Table 2. Ionization energy of some elements
Element	IE (kJ/mol)
praseodymium	528
neodymium	533
promethium	539
samarium	545